Technetium's first ionization potential is 687 kJ/mol.

Aluminum's first ionization potential is 578 kJ/mol.

The first ionization potential of the rubidium atom is 403 kJ/mol.

The first ionization potential of the gallium atom is 579 kJ/mol.